DFT results

Te2Se, nanosheet, 180°-twisted bilayer, Te-on-Se stacking
functional: PET-OMat-S+D3(BJ) (machine-learned potential)
binding energy of the two layers: 0.270 J/m²

F-43m BP(110) on P21/c Bi2O3(11-1)
functional: r2SCAN+rVV10
work of separation: 0.886 J/m²
shortest distance across: 1.42 Å
interface dipole: 1.70 eV

trigonal FeLaTeO6 [P-31c]
functional: r2SCAN+U
density: 5.67 g/cm³
energy above competing phases: -24 meV/atom

monoclinic Cu3SrBa2O6 [C2/m], under biaxial strain of +2.4% in the (100) plane, other dimensions fixed
functional: GGA-PBEsol
energy relative to the unstrained cell: 14.20 meV/atom
mean in-plane stress, positive in tension: 6.309 GPa

akimotoite (MgSiO3) [R-3]
functional: r²SCAN
shear modulus (Hill average): 136.7 GPa
Young's modulus (Hill average): 338.5 GPa
elastic constant C11: 470.0 GPa
elastic constant C12: 153.7 GPa
elastic constant C13: 83.60 GPa
elastic constant C33: 382.9 GPa
measured: shear modulus = 132 GPa (single crystal, Brillouin spectroscopy at room conditions), C11 = 472 GPa (ilmenite, single crystal), C12 = 153 GPa (single crystal, Brillouin spectroscopy at room conditions), C13 = 70 GPa (ilmenite structure, 298 K), C33 = 382 GPa (ilmenite, single crystal); MgSiO3 (phase not stated): Young's modulus = 90 GPa (ceramic)

triclinic Sr6YMnB6O18 [P-1]
functional: r2SCAN+U
volume: 12.3 Å³ per atom

tetragonal Pd3CrSr2As4 [P-4m2]
functional: r²SCAN
field gradient Vzz (Sr): 0.74 ×10²¹ V/m²
field gradient's asymmetry (Sr): 0.16
quadrupole coupling size (Sr): 5.44 MHz
highest NQR line (Sr): 0.904 MHz
field gradient Vzz (Cr): 0.09 ×10²¹ V/m²
field gradient's asymmetry (Cr): 0.00

orthorhombic Zn4Pt4Sc3 [Immm]
functional: r²SCAN
reflectance (450 nm): 50 %
reflectance (550 nm): 60 %
reflectance (633 nm): 63 %
reflectance (650 nm): 64 %

monoclinic NbBrCl3 [C2/m]
functional: r2SCAN+rVV10
hole mass (along b): 11 m_e

TaO2 (100) [P42/mnm] on YOF (0001) [R-3m]
functional: r2SCAN+rVV10
shortest distance across: 2.03 Å
interface dipole: 1.43 eV

NaCr2ThO8 [I-4m2]
functional: r2SCAN+U
electron mass (along c): 4.1 m_e

cubic IrMgLi2 [P-43m], substitutional Ca on the Mg site (Ca_Mg) (next to 4 Ir, 4 Li and 6 Mg), 1/8 substitution
functional: r²SCAN
density of states within about 0.4 eV of the Fermi level: 0.317 states/eV per atom

orthorhombic ordered CdS0.5Se0.5(100) slab [Pmmn], slab thickness = 5.8 Å
functional: LDA
density of states within about 0.2 eV of the Fermi level: 0.395 states/eV per atom

orthorhombic AuLuPbS3 [Cmcm]
functional: r²SCAN
field gradient Vzz (Pb): 27.9 ×10²¹ V/m²
field gradient's asymmetry (Pb): 0.33
field gradient Vzz (Lu): 10.6 ×10²¹ V/m²
field gradient's asymmetry (Lu): 0.03
quadrupole coupling size (Lu): 895 MHz
highest NQR line (Lu): 192 MHz

body-centered cubic Mo
functional: r²SCAN
volume: 15.7 Å³ per atom
measured: volume = 15.57 Å³/atom (diffraction)

hexagonal LaI2F [P63/mmc]
functional: HSE
computed least direct gap: 3.70 eV
computed band gap with spin-orbit coupling: 3.33 eV
computed least direct gap with spin-orbit coupling: 3.33 eV

YSe (100) [Fm-3m] on Te (10-10) [P3121]
functional: r2SCAN+rVV10
shortest distance across: 2.93 Å
interface dipole: -1.68 eV

orthorhombic InLiK2As2 [Cmce], Li vacancy (V_Li), optimal growth conditions for forming the defect
functional: r2SCAN+rVV10 with HSE06 band edges
formation energy with Fermi level at valence band top (charge 0): 1.07 eV
formation energy with Fermi level at valence band top (charge -1): 1.14 eV

hexagonal ScTe [P63/mmc]
functional: r²SCAN
shear modulus: 34 GPa
Young's modulus: 88 GPa

orthorhombic Ga6Fe6Yb [Immm]
functional: r²SCAN
states at the Fermi level: 0.50 per eV per atom

monoclinic Nb4TaHf [C2/m]
functional: r²SCAN
quadrupole coupling size (Ta): 270 MHz
highest NQR line (Ta): 54.5 MHz

Ta [Im-3m], -1% uniaxial strain along [001]
functional: r²SCAN
density: 16.68 g/cm³
mean distance to the nearest neighbour: 2.860 Å
shortest distance from Ta to its first shell of neighbours: 2.860 Å
longest distance from Ta to its first shell of neighbours: 2.860 Å
mean transverse strain: 0.403 %
measured: unstrained Ta (Im-3m): density = 16.6 g/cm³ (bulk)

Pd3Au8 [C2/m]
functional: r²SCAN
elastic constant (C46): -1.8 GPa

SrNiSi [P4/nmm]
functional: HSE
volume: 23.7 Å³ per atom

triclinic C10H10S8 [P-1]
functional: r2SCAN+rVV10
electrons per atom (filled shells, C 2p): 3.1
electrons per atom (filled shells, H 1s): 0.6
band centre from the valence band top (filled shells, H 1s): -6.68 eV
electrons per atom (filled shells, S 3p): 4.0
band centre from the valence band top (filled shells, S 3p): -4.71 eV

defect chalcopyrite Ga2CdSe4, negative charge carriers (e⁻)
functional: r2SCAN + SOC
highest power factor over relaxation time (with a coefficient of at least 100 microvolt per K, 900 K): 8.2 ×10¹⁰ W/(m K² s)

hexagonal ordered Cs2K0.5Na0.5As [P-6m2]
functional: PET-OMat-S (machine-learned potential)
bulk modulus: 10 GPa

NdOBr (001) [P4/nmm] on Ba3V2O8 (0001) [R-3m]
functional: r2SCAN+rVV10
work of separation: 0.22 J/m²
shortest distance across: 3.50 Å
interface dipole: 0.22 eV

triclinic ordered CuIn0.5Al0.5SeS [P1]
functional: r²SCAN
remark: signs depend on the cell's orientation
piezoelectric stress coefficient (e11): 0.06 C/m²
piezoelectric stress coefficient (e12): 0.06 C/m²
piezoelectric stress coefficient (e13): 0.06 C/m²
piezoelectric stress coefficient (e14): -0.15 C/m²
piezoelectric stress coefficient (e15): -0.01 C/m²
piezoelectric stress coefficient (e16): -0.05 C/m²

tetragonal WInBa2O6 [I4/mmm]
functional: r2SCAN+U
energy above hull: 22 meV/atom
density: 7.82 g/cm³

K2CdTe2 [Ibam]
functional: r²SCAN
volume: 38.5 Å³ per atom

CaGe2O5 (010) [P-1] on Si (100) [Fd-3m]
functional: r2SCAN+rVV10
shortest distance across: 1.65 Å
interface dipole: -0.327 eV